Calculated properties

| Formula | Space group | Case | Method | Remark | Result | expt. |
|---|---|---|---|---|---|---|
| hexagonal V₂W₃C₂N₃ | No. 187 | - | MACE-MPA-0 (machine-learned potential) | - | min. optical phonon freq. at Γ (imag. as negative) 62.79 cm^-1 | - |
| orthorhombic Sc₃Zr₃In₂ intermetallic | No. 47 | - | DFT (r2SCAN) | - | D(E_F) 0.72 per eV per atom | - |
| orthorhombic CrOCl | No. 59 | - | DFT-PBEsol | - | Cr spin moment 2.31 μ_B | - |
| Tl2Nb6VCl18 | R-3 | at 300 K | r2SCAN+U | - | ω at 50% κ_ph accumulation 61 cm^-1; ω at 90% κ_ph accumulation 211 cm^-1 | - |
| tetragonal zinc nickel oxide ZnNi₂O₄ | No. 88 | - | r2SCAN+U | - | mean atoms-in-molecules (AIM) basin volume for Zn 10.5 Å3; mean atoms-in-molecules (AIM) basin volume for Ni 7.4 Å3; mean atoms-in-molecules (AIM) basin volume for O 10.9 Å3 | - |
| rhombohedral CaZnPI | No. 166 | - | r2SCAN+rVV10 | - | calculated E_gap 1.40 eV | - |
| cubic calcium titanium oxide Ca₆TiO₈ | No. 225 | at 300 K | DFT (r2SCAN) | - | lattice thermal conductivity 8.0 W/(m K); lattice thermal conductivity without isotope scattering 8.0 W/(m K); lattice contribution to the thermal conductivity with 100 nm grains 5.0 W/(m K); phonon thermal diffusivity 3.3 mm²/s; isochoric heat capacity Cv 2.42 MJ/(m³ K); heat-capacity-weighted anharmonic phonon linewidth as a percentage of frequency 2.1 | - |
| tetragonal silver cadmium gallium sulfide AgCd₂GaS₄ | No. 121 | - | DFT (r2SCAN) | - | volume per atom 23.4 Å³ per atom | AgCd2GaS4 (Pmn21): volume 23.30 Å³/atom (293 K, diffraction) |
| AlB2N3 | Cm | at 16 GPa | r2SCAN+rVV10 | - | volume per atom 7.9 Å³ per atom | - |
| orthorhombic Cs₂Zn₃SiAs₄ | No. 21 | - | r2SCAN+rVV10 | - | number of electrons in occupied 5p states per Cs atom 6.0; mean energy of the filled cesium 5p states measured from the valence band edge -9.23 eV; number of electrons in occupied 3d states per Zn atom 10; mean energy of the filled zinc 3d states measured from the valence band edge -7.21 eV; number of electrons in occupied 3p states per Si atom 2.5; number of electrons in occupied 4s states per As atom 1.8 | - |
| cubic DyCu₄Ag intermetallic | No. 216 | - | DFT (r2SCAN) | - | real part of the dielectric function at 633 nm -2.4; absorptive part ε_2 of the complex permittivity for 633 nm light 23 | - |
| cubic tantalum iridium silicide TaIrSi | No. 216 | at 600 K | DFT (r2SCAN) | - | lattice thermal conductivity 23 W/(m K); lattice thermal conductivity without isotope scattering 23 W/(m K); lattice contribution to the thermal conductivity with 100 nm grains 12 W/(m K); phonon thermal diffusivity 9.9 mm²/s; isochoric heat capacity Cv 2.34 MJ/(m³ K); heat-capacity-weighted anharmonic phonon linewidth as a percentage of frequency 0.62 | - |
| tetragonal Fe₂PdAu intermetallic | No. 99 | - | DFT (r2SCAN) | - | maximum magnetic moment on an individual atom 3.14 μ_B; magnetic polarization J 1.29 T; abs(P(E_F)) 67 %; energetic preference for ferromagnetism over the lowest-lying alternative ordering 9.6 meV per magnetic atom | - |
| orthorhombic Rh₃Co₁₃ intermetallic | No. 35 | - | DFT-PBEsol | - | electronic density of states near the Fermi level (within about 0.4 eV) 1.149 states/eV per atom; DOS spin polarization near E_F -23.78 %; highest spin magnetic moment among all atomic sites 1.670 μ_B | - |
| monoclinic Cu₅SnO₄(BO₃)₂ | No. 14 | - | r2SCAN shifted to the HSE06 gap | - | direct absorption onset at α = 1 μm⁻¹ 3.58 eV; calculated excess of the optical onset over the energy gap 0.18 eV; direct absorption onset at α = 10 μm⁻¹ 3.81 eV; α_direct at λ = 589 nm 0.00 per μm; ideal PCE at 0.5 μm absorber thickness (direct transitions only) 1.0 % | - |
| monoclinic titanium chloride TiCl₄ | No. 14 | - | DFT-PBE | - | formation energy from the elements -1.65 eV/atom | - |
| monoclinic Mo₂SeTe₃ | No. 6 | -3% uniaxial strain along [100] | rVV10 | - | calculated E_gap 0.00 eV | - |
| triclinic C₈H₉ClN₄O | No. 2 | - | r2SCAN+rVV10 | - | electron effective mass 2.60 m₀ | - |
| monoclinic B₂S₃ | No. 14 | - | r2SCAN+rVV10 | - | pressure coefficient dω/dp of the highest optical phonon 6.2 cm-1/GPa; Grüneisen parameter of the highest-frequency mode 0.08; minimum mode Grüneisen parameter γ_min (ω ≥ 50 cm-1) -0.3; B_0 14 GPa | - |
| tetragonal Hf₂PdAu₃ intermetallic | No. 99 | Ti substitutional on Hf (Ti_Hf) (next to 9 Au and 1 Pd), 1 in 8 | DFT (r2SCAN) | - | ΔE_sub 0.47 eV | - |
| rutile-type MnF₂ | - | - | optB88-vdW | - | Mn spin moment 4.14 μ_B | ordered moment 5 μB (rutile, for Mn) |
| orthorhombic Sc₅Hf₅Sn₆ intermetallic | No. 38 | - | DFT (r2SCAN) | - | total DOS at the Fermi energy calculated with SOC 0.49 per eV per atom | - |
| BaHI | P4/nmm | at 300 K | r2SCAN+rVV10 | - | phonon thermal conductivity along the a axis 2.5 W/(m K); lattice contribution to the b-axis thermal conductivity 2.5 W/(m K); κ_L along c 1.5 W/(m K) | - |
| monoclinic strontium aluminum niobium oxide Sr₄AlNbO₈ | No. 14 | N substitutional on O (N_O), site 4e at 0.05 0.71 0.87 | hybrid DFT (HSE06) | further charges may be stable | (3+/2+) triple donor level below the conduction band 4.36 eV; (2+/+) double donor level above the valence band 1.66 eV; (2+/+) double donor level below the conduction band 2.95 eV; (+/−) transition level above the valence band 1.80 eV; (+/−) transition level below the conduction band 2.81 eV | - |